- SmSF (P4/nmm, 6 atoms per cell, single crystal, 293 K, single-crystal X-ray diffraction): cell volume V (measured) 103.8 Å³
- B13O2 (B4C type, rhombohedral, R-3m, Z = 3, hexagonal axes; originally described as B7O): cell volume V (measured) 307.4 Å³
- V8C7 (cubic, ordered, P4332, Z = 4): cell volume V (measured) 578.4 Å³
- SnO2 (P42/mnm, Z = 2, powder, room-temperature XRD): cell volume V (measured) 71.61 Å³
- C7H4N3OTl (P-1, 32 atoms per cell, 120 K, diffraction): cell volume V (measured) 388.4 Å³
- BaTeO3 (Pnma, Z = 12, diffraction): cell volume V (measured) 1119 Å³
- NiCo2S4 (spinel, Fd-3m, 56 atoms per cell): cell volume V (measured) 828.5 Å³
- Gd2Cl3 (C2/m, 20 atoms per cell, diffraction): cell volume V (measured) 534.7 Å³
- ZrB12 (cubic, Fm-3m, Z = 4): cell volume V (measured) 409 Å³
- Ca2SiO4 (P21/c, Z = 4, diffraction): cell volume V (measured) 344.9 Å³
- BaZrO3 (cubic perovskite, Pm-3m, Z = 1): cell volume V (measured) 73.72 Å³
- RaS (Fm-3m, 8 atoms per cell): cell volume V (measured) 284.2 Å³